Simulation summary

Compound & Symmetry & System & Functional & Volume [Å³/atom] & measured \\
\hline
Ta5VCr2 & I4/mmm, tetragonal & biaxial ε_∥ = +1.5%, (110) plane & HSEsol & 15.7 & - \\
ScHfP2 & R-3m & - & LAK & 18.6 & - \\
gamma-CuI & F-43m & - & PET-MAD-S 1.6 (machine-learned potential) & 27.2 & volume = 29.08 Å³/atom (diffraction) \\
CsPH & P1, triclinic & - & PBEsol & 30.8 & - \\
Na3LaN & P4/mmm, tetragonal & - & r2SCAN & 29.6 & - \\
NbWS5 & P21/m, monoclinic & - & r2SCAN+rVV10 & 19.2 & - \\
CoNi4Pd3 & Cmmm, orthorhombic & - & EAM (force field) & 12.6 & - \\
TiTaCo2Ir2Zn2 & P-4m2, tetragonal & - & r2SCAN & 13.7 & - \\
MoNi4 & I4/m & -1.5% uniaxial strain along [110] & PET-OMat-S (machine-learned potential) & 11.6 & unstrained MoNi4 (I4/m): volume = 11.66 Å³/atom (diffraction) \\
α-stannous tungstate & - & - & HSE06 & 13.9 & volume = 13.65 Å³/atom (diffraction) \\
KGeO6I & P312 & -1.2% uniaxial strain along [1-100] & PBEsol0 & 14.3 & - \\
NiAs-type cobalt monosulfide & - & - & TPSS & 12.4 & volume = 12.66 Å³/atom (diffraction) \\
SrMg3SnN4 & Cm, monoclinic & biaxial ε_∥ = +2.25%, (001) plane & r2SCAN & 14.4 & - \\
Cs2PbCl4 & I4/mmm, tetragonal & - & r2SCAN+rVV10 & 38.5 & - \\
litharge (lead monoxide) & - & - & r2SCAN+rVV10 & 19.8 & volume = 19.65 Å³/atom (30 K, diffraction) \\
Cs3Au2Br & Immm, orthorhombic & - & r2SCAN & 48.5 & - \\
Ga4NPAs2 & I-42m & - & HSE06 & 18.8 & - \\
HfSn5Se12 & C2, monoclinic & - & r2SCAN & 35.4 & - \\
frankdicksonite (barium difluoride) & - & - & r2SCAN+rVV10 & 19.5 & volume = 19.86 Å³/atom (diffraction) \\
BiSnGeO5 & Pnn2, orthorhombic & - & r2SCAN+rVV10 & 12.8 & - \\
Ge2Si & Cmc21, orthorhombic & - & HSE06 & 21.8 & - \\
VSF3 & P21/c & - & r2SCAN+U & 14.8 & - \\
Sr2TiMoO6 & Pmmm, orthorhombic & - & r2SCAN+U & 12.4 & - \\
Hf3Co & P4/mmm & - & r2SCAN & 18.6 & - \\
In2Al3N3P2 & R3m & +1.5% uniaxial strain along [0001] & r2SCAN & 16.1 & - \\
TlGeAsO6 & P-31c, trigonal & - & r2SCAN+rVV10 & 11.0 & - \\
MgCd2Sc6Zn3 & Cmmm, orthorhombic & - & PBEsol & 19.7 & - \\
arsenic(III) selenide & C2/m, monoclinic & - & r2SCAN+rVV10 & 24.2 & volume = 23.13 Å³/atom (diffraction) \\
Ac2CuRuO6 & I4/m & - & r2SCAN+U & 12.9 & - \\
ScInAl2O6 & Pna21, orthorhombic & - & r2SCAN & 11.0 & - \\
BaCa3Ge8 & R32 & -3% uniaxial strain along [0001] & PBEsol & 23.9 & - \\
Y2AgAuSe4 & P-6m2 & - & r2SCAN+rVV10 & 29.9 & - \\